We ran r2SCAN meta-GGA on La3Re2O10 (space group C2/m) and found that its total magnetic moment per atom is 0.00 μB per atom. We ran r2SCAN meta-GGA on SrPd12Si6 (space group R-3m, rhombohedral) and found that its theoretical electronic band gap is 0.00 eV. When holes in Mg2OS (space group Pmmn) is calculated with HSE06+SOC, the thermoelectric power at 300 K and a carrier density of 1e+18 cm⁻³ is 613 uV/K, the thermoelectric power at 300 K and a carrier density of 1e+19 cm⁻³ is 415 uV/K, the thermoelectric power at 300 K and a carrier density of 1e+20 cm⁻³ is 217 uV/K and the thermoelectric power at 300 K and a carrier density of 1e+21 cm⁻³ is 48 uV/K. We ran HSE06 hybrid DFT on Cd_i⁰ in KAgCdS2 (space group P2/c, monoclinic) (30-atom cell, from the pure elements) (remark: doubtful: it includes the strain energy of another functional's geometry) and found that its formation energy is 1.84 eV. When electrons in ZnSbF7 (space group Imma) is calculated with HSE06+SOC, the thermoelectric power at 300 K and a carrier density of 1e+18 cm⁻³ is -450 uV/K, the thermoelectric power at 300 K and a carrier density of 1e+19 cm⁻³ is -256 uV/K, the thermoelectric power at 300 K and a carrier density of 1e+20 cm⁻³ is -94 uV/K and the thermoelectric power at 300 K and a carrier density of 1e+21 cm⁻³ is -24 uV/K. When Hg2GeSiP4 (space group I-4, tetragonal) is calculated with PBE0, the theoretical electronic band gap is 2.09 eV. We ran r2SCAN meta-GGA on TmAgSn (space group P-62m, hexagonal) (remark: metallic, and in good metals electrons carry most of the heat) and found that its K/G is 1.87, its compressional wave velocity is 3.85 km/s, its shear wave velocity is 2.15 km/s, its average sound velocity is 2.39 km/s, its θ_Debye is 251 K and its glass limit of κ_lat is 0.56 W/m·K. When zinc-blende InP (space group F-43m) is calculated with DFT (PBEsol), the a-axis length is 5.877 Å. Experimentally, InP (F-43m) has a = 5.86 Å (zinc blende, powder XRD). When Li2TlGaTe4 (space group I-4) (-2% uniaxial strain along [001]) is calculated with r2SCAN meta-GGA, the frequency of the lowest Γ-point optical mode (negative values denote imaginary frequencies) is 41.08 cm^-1, the direction-averaged optical dielectric constant is 7.665 and the directionally averaged long-wavelength refractive index is 2.768. We ran r2SCAN meta-GGA on CrPd3 (space group I4/mmm) (at 7.5 GPa) and found that its mean atomic volume is 14.3 Å³ per atom. We ran HSE06 hybrid DFT on RbKCdO2 (space group I4mm) and found that its a-axis length is 4.049 Å, its cell length c is 14.39 Å, its crystallographic density D_x is 3.786 g/cm^3, its mean NN distance is 2.282 Å and its shortest interatomic distance is 1.967 Å. When Rb2MoWBr12 (space group R-3m) is calculated with BEEF-vdW, the E_form is -1.01 eV/atom.